{"formula": "Nb3Sn (Pm-3n, 8 atoms per cell, explosively synthesised, disordered, traces of unreacted elements)", "source": "experimental", "conventional cell volume [Å³]": 147.8}
{"formula": "EuMo6S8 (R-3, hexagonal axes, 45 atoms per cell, 112 K, diffraction)", "source": "experimental", "conventional cell volume [Å³]": 837.8}
{"formula": "MnPt (P4/mmm, 2 atoms per cell, diffraction)", "source": "experimental", "conventional cell volume [Å³]": 29.31}
{"formula": "ReTe2Cl12 (R-3, hexagonal axes, Z = 9, diffraction)", "source": "experimental", "conventional cell volume [Å³]": 3807}
{"formula": "CrSb (NiAs type, P63/mmc, 4 atoms per cell)", "source": "experimental", "conventional cell volume [Å³]": 80.51}
{"formula": "SnO2 (tetragonal, P42/mnm, Z = 2)", "source": "experimental", "conventional cell volume [Å³]": 71.54}
{"formula": "Cs2SnCl6 (K2PtCl6 type, Fm-3m, 36 atoms per cell)", "source": "experimental", "conventional cell volume [Å³]": 1110}
{"formula": "GdB6 (CaB6 type, Pm-3m, 7 atoms per cell)", "source": "experimental", "conventional cell volume [Å³]": 69.25}
{"formula": "LiHg (CsCl type, Pm-3m, Z = 1)", "source": "experimental", "conventional cell volume [Å³]": 35.51}
{"formula": "ZrP2O7 (Pbca, Z = 4, diffraction)", "source": "experimental", "conventional cell volume [Å³]": 560.5}
{"formula": "C3IF2 (P21/c, 24 atoms per cell, 180 K, diffraction)", "source": "experimental", "conventional cell volume [Å³]": 417.3}
{"formula": "FeSe (beta, NiAs (B8) type, P63/mmc, Z = 2, Se-excess solid solution range, X-ray diffraction)", "source": "experimental", "conventional cell volume [Å³]": 68.65}